{"formula": "Cu7Ag", "sg": "P4/mmm", "xc": "r2SCAN meta-GGA", "reflectance (450 nm) [%]": 57, "reflectance (550 nm) [%]": 67, "reflectance (633 nm) [%]": 72, "reflectance (650 nm) [%]": 74}
{"formula": "R3c BiAlO3(11-20) on Fd-3m MgSc2S4(110)", "xc": "r2SCAN+rVV10", "shortest distance across [Å]": 1.90}
{"formula": "monolayer WSSe (S side down) on In(001)", "xc": "r2SCAN+rVV10 with HSE06 band edges", "remark": "this method failed a lab check: a barrier's change between two contacts, against spectra", "electron barrier [eV]": 0.37, "hole barrier [eV]": 1.56}
{"formula": "ordered In0.75Al0.25P0.5As0.5", "sg": "P3m1", "case": "-4.5% uniaxial strain along [1-100]", "xc": "r2SCAN meta-GGA", "energy relative to the unstrained cell [meV/atom]": 14.98, "uniaxial stress, positive in tension [GPa]": -4.059}
{"formula": "NbMo2Se2Te4", "sg": "P3m1", "case": "neutral vacant Mo site (site 2 of 2), 36-atom cell", "xc": "r2SCAN+SOC", "remark": "doubtful: the cells may differ in a second way, such as a distortion that only some of them made, so their differences needn't come from the stated change", "density of states within about 0.4 eV of the Fermi level [states/eV per atom]": 0.489}
{"formula": "Fe5Ga3Si2", "sg": "Cmcm", "xc": "r2SCAN meta-GGA", "states at the Fermi level [per eV per atom]": 0.43}
{"formula": "MgZr3PdPt2Al2", "sg": "Amm2", "xc": "r2SCAN meta-GGA", "shear modulus [GPa]": 46.2, "Young's modulus [GPa]": 125, "Poisson ratio": 0.36, "density [g/cm³]": 8.64, "hydrostatic bulk modulus [GPa]": 145, "universal anisotropy index": 3.9}
{"formula": "ordered Mg0.5Cd0.5S0.5Te0.5", "sg": "P3m1", "case": "neutral Cd on the Te site (site 1 of 3), 36-atom cell", "xc": "HISS", "computed widest gap near the Fermi level [eV]": 0.887, "computed gap between filled and empty levels [eV]": 0.665}
{"formula": "Ti2PtRuSi2", "sg": "Pmn21", "xc": "TASK", "density of states within about 0.4 eV of the Fermi level [states/eV per atom]": 0.601}
{"formula": "Ca2Rh12Sb7", "sg": "P-6", "xc": "r2SCAN meta-GGA", "width of the hyperbolic range of photon energy [eV]": 0.00, "chroma C*": 5, "lightness L*": 78, "redness a*": -1, "yellowness b*": 5, "least plasma energy over polarisations [eV]": 1.65}
{"formula": "YbFeOSe", "sg": "P63mc", "xc": "r2SCAN meta-GGA", "computed least direct gap [eV]": 0.27, "computed band gap with spin-orbit coupling [eV]": 0.08}
{"formula": "HfTi2Ni3PdAs4", "sg": "Pm", "case": "electrons", "xc": "HSE06 with spin–orbit coupling", "Seebeck coefficient at 900 K (doping 1e+18 per cm³) [μV/K]": -9, "Seebeck coefficient at 900 K (doping 1e+19 per cm³) [μV/K]": -10, "Seebeck coefficient at 900 K (doping 1e+20 per cm³) [μV/K]": -17, "Seebeck coefficient at 900 K (doping 1e+21 per cm³) [μV/K]": -58}
{"formula": "LaAg2Zn3", "sg": "P6/mmm", "xc": "r2SCAN meta-GGA", "resistivity at 300 K (a) [μΩ cm]": 27, "resistivity at 300 K (c) [μΩ cm]": 22}
{"formula": "Sc4Ir3In", "sg": "P4/mmm", "xc": "r2SCAN meta-GGA", "electrons per atom (filled shells, In 5p)": 2.6, "band centre from the Fermi level (filled shells, In 5p) [eV]": -2.84}
{"formula": "BaAu2Se2", "sg": "I41/amd", "xc": "r2SCAN+rVV10", "energy above hull [meV/atom]": 22, "cohesive energy [eV/atom]": 4.02, "density [g/cm³]": 7.91, "formation energy with spin-orbit coupling [eV/atom]": -0.950}
{"formula": "RaAgBr3", "sg": "C2/m", "xc": "r2SCAN+rVV10", "mean Bader basin volume (Ag) [Å³]": 24.3, "mean Bader basin volume (Ra) [Å³]": 31.6, "mean Bader basin volume (Br) [Å³]": 36.9}
{"formula": "Zr2Pd2AlBi", "sg": "I-42d", "xc": "r2SCAN meta-GGA", "electron mass (in the ab plane) [m_e]": 0.52, "electron mass (along c) [m_e]": 1.1}
{"formula": "HfS2Br2", "sg": "C2/m", "case": "nanosheet, 2 layers", "xc": "SCAN+rVV10", "cleavage energy [J/m2]": 0.20}
{"formula": "NaVNiAs2", "sg": "I-4m2", "xc": "MACE-MPA-0 (machine-learned potential)", "lowest optical phonon at the zone centre (negative if imaginary) [cm⁻¹]": 74.92}
{"formula": "Ta3GaN", "sg": "Cmcm", "xc": "r2SCAN meta-GGA", "mean Bader basin volume (Ta) [Å³]": 14.9, "mean Bader basin volume (Ga) [Å³]": 16.7, "mean Bader basin volume (N) [Å³]": 10.1}
{"formula": "PbSbO2I", "sg": "Cmcm", "xc": "HSE06 hybrid DFT", "computed band gap [eV]": 2.51, "measured": "PbSbO2I (alloy, I4/mmm): band gap 2.48 eV (UV/Vis diffuse reflectance)"}
{"formula": "Hf4Cu2S", "sg": "C2/m", "xc": "r2SCAN meta-GGA", "interband ε2 (0.5 eV)": 60, "interband ε2 (0.75 eV)": 44, "interband ε2 (1 eV)": 34, "interband ε2 (1.25 eV)": 29, "interband ε2 (1.5 eV)": 22, "interband ε2 (2 eV)": 16}
{"formula": "Sr2YScNi4Zn2", "sg": "C222", "xc": "PET-OMat-S (machine-learned potential)", "bulk modulus [GPa]": 63}
{"formula": "Pt4Pd6LiZn", "sg": "I4/mmm", "xc": "r2SCAN meta-GGA", "lowest optical phonon at the zone centre (negative if imaginary) [cm⁻¹]": 58.62}